Simulation summary

PBE+D3 predicts that tetragonal MgHgS2 (magnesium mercury sulfide) (space group No. 115) (biaxially strained by +2% in the (001) plane) has a mean atomic volume of 24.4 Å3/atom.
PBE+SOC predicts that hexagonal intermetallic RuAu (space group No. 187) has an electronic DOS in a window of about ±0.2 eV centered on the Fermi energy of 1.528 states/eV per atom and a mean Fermi velocity ⟨vF⟩ of 3.155 10⁵ m/s.
PBE+D3(BJ) predicts that tetragonal Al2PSb (space group No. 115) (-1% [100] uniaxial strain) has an E_strained − E_unstrained of 0.777 meV/atom and an axial stress under uniaxial loading (tensile positive) of -1.021 GPa.
WC predicts that NaBi (space group P4/mmm) has a mean Fermi velocity ⟨vF⟩ of 10.25 10⁵ m/s.
As measured, SrS (Fm-3m) has a band gap of 4.1 eV (298 K). GW (G₀W₀@LDA) predicts that rock-salt SrS has a calculated band gap of 4.11 eV.
r²SCAN gives tetragonal intermetallic PrMg2Zn4 (space group No. 129) a ΔEf of -0.26 eV atom⁻¹.
GGA-PBE gives tetragonal ZrIrSi3 (zirconium iridium silicide) (space group No. 107) a lowest zone-center optical phonon frequency (negative if imaginary) of 74.66 cm⁻¹.
r²SCAN gives K2Pd3IrTe4 (space group P-4m2) (wavelength: 633, thickness: 10) a lowest principal plasma energy of 2.66 eV, a ratio of the second-largest to the largest principal plasma energy of 1, a spectral width of the transparent region above the lowest plasmon frequency of 0.00 eV, a reflectivity R(λ = 633 nm) of 21 %, a plasmonic quality factor −ε1/ε2 at 633 nm of 0.00 and a CIE L* of 54.
GGA-PBEsol predicts that BaAc2BeO5 (space group I4/mcm) has a calculated minimum direct energy gap of 3.87 eV.
r²SCAN+rVV10 predicts that cubic TlNdS2 (thallium neodymium sulfide) (space group No. 227) has a crystal density of 6.24 g cm⁻³ and an energy above the convex hull of competing phases of 25 meV/atom.
As measured, unstrained W (bcc, Im-3m) has a resistivity of 5.3 μΩ cm (273 K). r²SCAN predicts that body-centered cubic W (-3% equibiaxial strain in (001), other strain components zero) has a ρ(300 K) of 4.2 μΩ·cm.
Vashishta (force field) gives 3C-SiC (space group No. 216) (+2% [110] uniaxial strain) an E_strained − E_unstrained of 4.153 meV/atom and an axial stress under uniaxial loading (tensile positive) of 6.359 GPa.
derived from harmonic phonons (r²SCAN+U, with PBE+U's Born charges) predicts that trigonal Li2CrO2F (space group No. 164) has a r2SCAN+U lattice heat capacity per unit volume at 298 K in the harmonic approximation of 3.68 MJ/(m³·K).
As measured, ZnS (F-43m) has a volume of 19.84 Å³/atom (diffraction). PET-OMat-S (machine-learned potential) gives zinc-blende ZnS (space group No. 216) a mean atomic volume of 20.2 Å3/atom.
PET-MAD-S 1.6 (machine-learned potential) predicts that trigonal Nb2WCN2 (space group No. 156) has a mean atomic volume of 10.8 Å3/atom.
r²SCAN gives tetragonal Sc2UO5F2 (space group No. 123) a magnetic moment of 0.00 μB/atom.